formula; space group; case; functional; remark; mean atomic volume [A^3/atom]; experiment
Hf3Zn11; Immm; -; r²SCAN; -; 15.5; -
Cu4 Te4 Ti1; I-42m, no. 121; -; PET-OMat-S (machine-learned potential); -; 24.2; -
C6H2F4O2; P2_1/c, no. 14; -; MACE-MPA-0+D3(BJ) (machine-learned potential); doubtful: it relaxed to a cell whose proportions differ from the given one's by over 8%; 10.8; -
Bi2MnHfS6; Pmn21; -; r2SCAN+rVV10; -; 22.9; -
CsLaP4O12; P21; -; HSE06; -; 16.6; volume 16.23 Å³/atom (293 K, diffraction)
Fe4MnPd3; P4/mmm; -; PET-OMat-S (machine-learned potential); -; 12.7; -
O6 Ru1 Zr2; Pmn2_1, no. 31; -; r²SCAN; -; 12.0; -
Cu1 S8 Ti4; R-3m, no. 166; -; r²SCAN; -; 18.7; -
Cu1 Pd8 V2; C2/m, no. 12; -; r²SCAN; -; 14.4; -
Mn4 Si7; P-4c2, no. 116; under uniaxial strain of +0.8% in the [001] direction; PET-OMAD-S (machine-learned potential); -; 11.7; unstrained Mn4 Si7 (P-4c2): volume 12.16 Å³/atom (diffraction)
foordite (SnNb2O6); -; (001)-plane biaxial strain: +3%; PBEsol; -; 13.3; unstrained SnNb2O6 (C2/c): volume 12.87 Å³/atom (diffraction)
Li1 Pd2 Sn1; Fm-3m, no. 225; -; PBEsol; -; 15.3; volume 15.36 Å³/atom (diffraction)
GeSbCl; P2/m; -; r2SCAN+rVV10; -; 30.0; -
Nb4 S5 Se3; P3m1, no. 156; -; GFN1-xTB (tight binding); -; 16.5; -
Ag5 Ba2 S6 Y1; C2/m, no. 12; -; r²SCAN; -; 23.3; -
Au1 Pt1 Ru1 V1; Pmmm, no. 47; -; PET-OMat-S (machine-learned potential); -; 15.0; -